DFT results

compound; space group; case; experiment; theory; remark; result
Br5ILi2Te; Cm, #8; -; -; HSE06+D3; -; cell volume per atom 29.9 A^3/atom
F3Sn; C2/c, #15; -; -; r2SCAN; -; "modulus of rigidity 15 GPa; Young's modulus 33 GPa"
Ca3Fe4V6O24; P-1; -; -; r2SCAN+U; -; "modulus of rigidity 37 GPa; Young's modulus 98 GPa"
perovskite lutetium manganite; -; -; ordered moment 3.37 μB (for Mn, 8 K, neutron powder diffraction); TASK; -; highest spin moment of any atom 3.850 μB
PdPtRhSn; F-43m, #216; -; -; r2SCAN; -; "average QTAIM atomic volume of Rh 16.0 Å3; average QTAIM atomic volume of Pd 14.9 Å3; average QTAIM atomic volume of Pt 18.2 Å3; average QTAIM atomic volume of Sn 14.5 Å3"
CS3Sc4 (100) surface; I4/mmm, #139; 10.1 Å film; -; r2SCAN; -; N(E) within ~0.2 eV of EF 0.336 states/eV per atom
AlFO4S; C2/c, #15; -; -; r2SCAN; -; "optical permittivity ε_opt 2.40; ε0 − ε∞ 3.13; refraction index 1.55; optical birefringence 0.042; reflectivity below the band gap 0.046; electronic part of the polarisability (αel) 5.81 Å³ per formula unit"
Cs2KCeF6; Fm-3m; -; -; r2SCAN+U; -; "dNN(Ce–F) 2.29 angstrom; dNN(K–F) 2.54 angstrom; dNN(Cs–F) 3.42 angstrom"
CaZnGe; P63/mmc; -; -; PBEsol; -; wavenumber of the lowest-lying optical phonon at the Brillouin zone centre (negative if imaginary) 38.25 cm^-1
tetragonal SiS2; I-42d; +1.6% biaxial strain in the (001) plane; unstrained SiS2 (bulk chain structure of edge-sharing tetrahedra, Ibam): highest zone-centre phonon 630 cm⁻¹ (Raman); PBEsol; without LO-TO splitting; top zone-centre optical mode 540 cm^-1
Fe2P-type Pt2Ge; P-62m; -; -; HSE06; -; computed electronic band gap 0.00 eV
CoMoNi2; Cmcm, #63; -; -; r2SCAN; -; B0 231 GPa
L12 LaPb3; Pm-3m; -; -; PBEsol+SOC; -; "ΔSC 0.54 meV; relative variation of the superconducting energy gap Δ 14 %; λL 53 nm; coherence length 120 nm; γ (with electron-phonon mass enhancement) 14 mJ/(K² mol of formula units); Fermi-level density of states g(EF) summed over spin 0.80 per eV per atom"
MnSO4·5H2O; P-1; -; -; r2SCAN+U+rVV10; -; "C45 -2.4 GPa; C46 -2.2 GPa; C56 -0.9 GPa"
glycine sodium nitrate (Na(C2H5O2N)(NO3)); Cc, #9; -; -; r2SCAN; -; "n for E ∥ (θ = 71° from z, φ = 0° from x) 1.417; n for E ∥ (θ = 19° from z, φ = 180° from x) 1.541; refractive index for light polarized along the b axis 1.557"
Mo2O9Zn3; P2_1/m, #11; -; -; sX-LDA; -; "computed largest energy gap near the Fermi level 4.608 eV; computed energy of the lowest unoccupied state relative to the highest occupied state 4.608 eV"